r2SCAN+U predicts that Na2TlFeF6 (space group R3) has an energy separation to the next conduction band of the same spin of 0.00 eV, a hole effective mass mp* of 7.2 mₑ, a mdh* of 6.5 mₑ, an effective density of states in the valence band at 300 K of 4.2e+20 per cm³ and an energy separation to the next valence band of the same spin of 0.01 eV.
r2SCAN+rVV10 shifted to the HSE06 gap gives AsP5 (space group Cm) a long-wavelength limit of the optical refractive index n∞ of 3.43, an electronic contribution to the dielectric constant of 11.8, a refractive index at a wavelength of 589 nm of 3.80, a double refraction at long wavelengths of 0.519, a Δn(589 nm) of 0.536 and a lowest photon energy with direct absorption coefficient α_dir ≥ 1 μm⁻¹ of 0.81 eV.
When AgReO4 (I41/a) is measured, the volume is 14.18 Å³/atom (297 K, diffraction). MACE-MPA-0 (machine-learned potential) predicts that AgReO4 (silver(I) perrhenate) (space group I-4) has a volume of 33.5 Å3/atom.
r2SCAN+rVV10 gives GeSe(001) (Pnma) grown on Cu2CdSnTe4(101) (I-42m) a separation work of 0.401 J/m2, a shortest interatomic distance across the interface of 2.75 angstrom and an interface dipole (ID) of -0.228 eV.
r2SCAN + SOC predicts that electrons in the conduction band of BaH2SiP4O14 (space group P-1) has an absolute Seebeck coefficient S(T = 900 K) at doping level N = 1e+18 cm⁻³ of -559 μV/K, an absolute Seebeck coefficient S(T = 900 K) at doping level N = 1e+19 cm⁻³ of -362 μV/K, an absolute Seebeck coefficient S(T = 900 K) at doping level N = 1e+20 cm⁻³ of -175 μV/K and an absolute Seebeck coefficient S(T = 900 K) at doping level N = 1e+21 cm⁻³ of -36 μV/K.
DFT (r2SCAN) gives the MnV4Se8 (100) surface (space group F-43m) (outermost layer 2 Se, subsurface 2 Se and 2 V) an E_CBM − ESS (lowest unoccupied surface state) of 0.17 eV and a direction-averaged surface stress (tensile positive) of 1.3 N/m.
r2SCAN + SOC gives Rb2AuI5 (space group I4mm) a spin splitting of the valence band of 25 meV, a VB spin-splitting coefficient α of 0.84 eV Å, a spin-splitting energy ΔE (CB) of 0.00 meV and a spin-splitting parameter α of the conduction band of 0.13 eV Å.
r2SCAN+rVV10 gives Rb4CaBr6 (space group R-3c) a rubidium phonon band centre of 70 cm^-1, a calcium phonon band centre of 185 cm^-1 and a bromine phonon band centre of 84 cm^-1.
DFT-PBEsol gives HfMnIrRh (space group F-43m) a lowest zone-center optical phonon frequency (negative if imaginary) of 152.4 cm^-1.
DFT (r2SCAN) gives MgCuAgAu (space group F-43m) a mean Bader basin volume V_Bader of Mg of 5.5 Å³, a mean Bader basin volume V_Bader of Cu of 13.2 Å³, a mean Bader basin volume V_Bader of Ag of 19.8 Å³ and a mean Bader basin volume V_Bader of Au of 24.7 Å³.
DFT (r2SCAN) gives the cubic strontium molybdenum trioxide (210) surface (space group Pm-3m) (outermost layer SrO, subsurface MoO2 and, on the other side, outermost layer MoO2, subsurface SrO) a mean surface energy γ of 1.55 J/m2 and a mean tensile surface stress τ (in-plane average) of 0.6 N/m.
r2SCAN + SOC predicts that free holes in Mg2SiO4 (dimagnesium silicate) (space group P-3m1) has a peak τ-scaled power factor σS²/τ at 300 K of 6.9 ×10¹⁰ W/(m K² s), a peak τ-scaled power factor σS²/τ at 600 K of 12 ×10¹⁰ W/(m K² s) and a peak τ-scaled power factor σS²/τ at 900 K of 14 ×10¹⁰ W/(m K² s).
DFT (r2SCAN) predicts that Y2TeO6 (space group P212121) has a VB1–VB2 splitting of 0.00 eV.
r2SCAN with HSE06 band edges gives Cl_S in cooperite (platinous sulfide) (defect formation energy minimized over growth conditions) (remark: further charges may be stable) a formation energy at the VBM for charge state +1 of 0.66 eV and a formation energy at the VBM for charge state 0 of 2.29 eV.
r2SCAN + SOC predicts that free holes in Sr3Al2Si2 (space group Immm) (remark: The undoped crystal's own electrons and holes change the coefficient by 10 μV/K or more up to 10²¹ per cm³ at 300 K, up to 10²¹ at 600 K and up to 10²¹ at 900 K, and the second set's often at heavier doping and lower temperature too. Those values, of which some even have their sign reversed, hang on the overlap, and on giving electrons and holes the same relaxation time. r2SCAN can close a real gap. HSE06 gives these bands no gap) has an absolute Seebeck coefficient S(T = 600 K) at doping level N = 1e+18 cm⁻³ of -5 μV/K, an absolute Seebeck coefficient S(T = 600 K) at doping level N = 1e+19 cm⁻³ of -5 μV/K, an absolute Seebeck coefficient S(T = 600 K) at doping level N = 1e+20 cm⁻³ of -5 μV/K and an absolute Seebeck coefficient S(T = 600 K) at doping level N = 1e+21 cm⁻³ of -9 μV/K.
DFT (r2SCAN) predicts that Y2Rh3PtGa4 (space group P-4m2) has a Fermi-level density of states of 0.45 per eV per atom.
r2SCAN+D3(BJ) predicts that the TiNbSi (10-10) surface (space group P-62m) (5.9 Å slab) has a calculated energy gap of 0.00 eV.
BEEF-vdW predicts that neutral Se_Ca in CaLa3Se4 (space group Pm-3m) (32-atom cell, chemical potentials of the pure elements) (remark: doubtful: it includes the strain energy of another functional's geometry) has an energy of formation of 0.96 eV.
r2SCAN+rVV10 predicts that PrTbH2Br4 (space group P-6m2) (remark: 4f levels left out) has a convex hull distance ΔE_hull of 10 meV atom⁻¹ and a density ρ of 5.53 g cm⁻³.
r2SCAN+rVV10 gives CoGaTaS5 (space group P-1) a calculated direct band gap of 0.39 eV.
r2SCAN+rVV10 gives Rb3Sc2PuS6 (space group C2/m) an effective mass of electrons along the crystallographic a axis of 4.2 mₑ, an electron effective mass along b of 9.9 mₑ and an electron effective mass perpendicular to the ab plane of 40 mₑ.
DFT (r2SCAN) gives LaIrAs (space group I41md) an Ir–As nearest-neighbor distance of 2.46 angstrom and a La–As nearest-neighbor distance of 3.21 angstrom.
HISS+SOC gives Ba2SrCaCd (space group P4/mmm) a calculated energy gap of 0.00 eV.
DFT-PBEsol predicts that Ti2PtAl3 (space group R-3m) has an elastic tensor component C33 of 309.9 GPa, an elastic tensor component C44 of 96.68 GPa, a ν_VRH of 0.234, a polycrystalline longitudinal elastic wave velocity vl of 6.426 km/s, a polycrystalline transverse sound velocity of 3.787 km/s and a Debye temperature from elastic constants of 502.0 K.
DFT-PBEsol gives In2Al2N3As (space group Cm) a ΔHf of -0.37 eV per atom.
DFT (r2SCAN) predicts that SrScO(AsO4) (space group C2/c) has an elastic constant C11 of 157 GPa, an elastic constant C12 of 54.8 GPa, an elastic constant C13 of 44.0 GPa, an elastic constant C22 of 230 GPa, an elastic constant C23 of 70.9 GPa and an elastic constant C33 of 171 GPa.
hybrid DFT (HSE06) predicts that V(C4O4)F·2H2O (space group P21/c) has an electronic contribution to the dielectric constant of 2.97, a refractive index of 1.72, a birefringence magnitude of 0.427, a reflectivity below the band gap of 0.071 and an αel of 15.1 Å³ per formula unit.
r2SCAN+rVV10 predicts that Rb2SeI4 (space group I4/mmm) has a principal component of the electric field gradient at the iodine site of 58.3 ×10²¹ V/m², an EFG asymmetry (I) of 0.03, an abs(CQ) for I of 970 MHz and a max. NQR freq. (I) of 291 MHz.
DFT (r2SCAN) gives Hf5PtZn4 (space group P4/mmm) a ΔHf of -0.39 eV per atom.
DFT (r2SCAN) gives La2CuSnO6 (space group P21/m) a density-of-states mass of conduction electrons of 3.3 mₑ, an effective density of states at the conduction band edge at 300 K of 1.5e+20 per cm³, an energy separation to the next conduction band of the same spin of 0.90 eV, a hole effective mass mp* of 3.5 mₑ, a mdh* of 3.6 mₑ and an effective density of states in the valence band at 300 K of 1.7e+20 per cm³.
r2SCAN+rVV10 with HSE06 band edges predicts that P-4m2 AlInP2(112) [zincblende (110)] on F-43m YNiSb(110) has a valence band offset ΔEv (positive if lower in YNiSb) of -0.91 eV and a conduction band offset ΔEc (positive if lower in YNiSb) of 0.88 eV.
DFT (r2SCAN) gives CaGeP2 (space group C2/c) a mean Bader basin volume V_Bader of Ca of 14.5 Å³, a mean Bader basin volume V_Bader of Ge of 16.2 Å³ and a mean Bader basin volume V_Bader of P of 29.6 Å³.